Al1 B2 W2 (Cmmm, orthorhombic) / r2SCAN (remark: with spin-orbit coupling) / formation energy with respect to competing phases 51 meV per atom
ordered Cd$_{0.75}$Zn$_{0.25}$Te (R3m, rhombohedral) / SevenNet-l3i5 (machine-learned potential) / volume 34.7 Å³/atom
Fe2 O6 W1 (Pnnm, orthorhombic) / r2SCAN+U / bulk modulus 138 GPa
Ge4 Ir1 Pd3 Y2 (P$\bar{4}$m2, tetragonal) / r2SCAN / CIE L* 76 / CIE a* 4 / CIE b* 6 / chroma in the CIE L*a*b* colour space 7
Al1 Mg3 Pt2 Y3 (P$\bar{6}$2m, hexagonal) / r2SCAN / plasma frequency ω$_{p}$ 3.80 eV / Fermi-surface rms average of v$_{F}$ 4.10 ×10⁵ m/s / ρ$_{0}$ × λ 15.7 ×10⁻¹⁶ Ω m² / plasma frequency along the direction where it is lowest 2.57 eV / Drude plasma energy (maximum over directions) 5.49 eV / ρλ product along the best axis 8.06 ×10⁻¹⁶ Ω m²
C$_{15}$H$_{7}$BBr$_{4}$F$_{2}$N$_{2}$ (C2/c, monoclinic) / r2SCAN+rVV10 / Bader volume averaged over C sites 10.3 Å³ / Bader volume averaged over H sites 6.4 Å³ / Bader volume averaged over B sites 1.2 Å³ / Bader volume averaged over N sites 12.4 Å³ / Bader volume averaged over Br sites 36.1 Å³ / Bader volume averaged over F sites 15.0 Å³
tricalcium uranate (Ca$_{3}$UO$_{6}$) (R$\bar{3}$, rhombohedral) / r2SCAN / average Bader charge of Ca 1.59 e / average Bader charge of U 2.94 e / average Bader charge of O -1.29 e
Cu2B2SeS3 (C2), S vacancy, site 4c at 0.25 0.77 0.31, in the growth that favours it most / r2SCAN with HSE06 band edges (remark: further charges may be stable) / E$_{form}$ at the VBM (q = +2) 1.43 eV / E$_{form}$ at the VBM (q = +1) 2.37 eV / E$_{form}$ at the VBM (q = 0) 2.34 eV / E$_{form}$ at the VBM (q = -1) 3.93 eV / E$_{form}$ at the VBM (q = -2) 5.87 eV
Fe1 Li7 N4 (P2$_{1}$/m, monoclinic) / r2SCAN / volume 8.9 Å³/atom
KYCu2O4 (P4/mmm), at 600 K / r2SCAN / lattice contribution to the thermal conductivity along a within one grain of size 100 nm 4.6 W/m·K / lattice thermal conductivity along the b axis within a single 100 nm grain 4.6 W/m·K / c-axis lattice thermal conductivity of a single 100 nm grain 1.0 W/m·K
Co3 Rh2 (C2/m, monoclinic) / r2SCAN + SOC / MAE per unit volume 0.83 MJ/m³ / magnetocrystalline anisotropy field μ₀H_A 1.4 T / magnetic hardness parameter κ 0.69 / theoretical limit of the magnetic energy product (BH)_max 437 kJ/m³ / spin magnetisation 1.48 T
elpasolite K$_{2}$LiAlF$_{6}$ / r2SCAN / volume 11.9 Å³/atom [expt.: volume = 12.06 Å³/atom (diffraction)]
FeSi-type ruthenium monosilicide (P2$_{1}$3, cubic) / an optimally tuned hybrid (PBE-based) / tuned short-range exact-exchange admixture 4.7 % / WF spread Ω for the orbital used to tune the hybrid 3.82 Å²
K3Ac2NpS6 (C2/m) / r2SCAN+rVV10 / net spin moment 0.00 μ_B/atom
Ge1 Mo1 Ti1 (Pmmn, orthorhombic) / r2SCAN / Ge 4p orbital occupancy per atom 3.0 / occupied Ge 4p band center relative to the Fermi level -3.55 eV
La1 N1 Ni1 Si1 (P4/nmm, tetragonal) / r2SCAN / volume 15.2 Å³/atom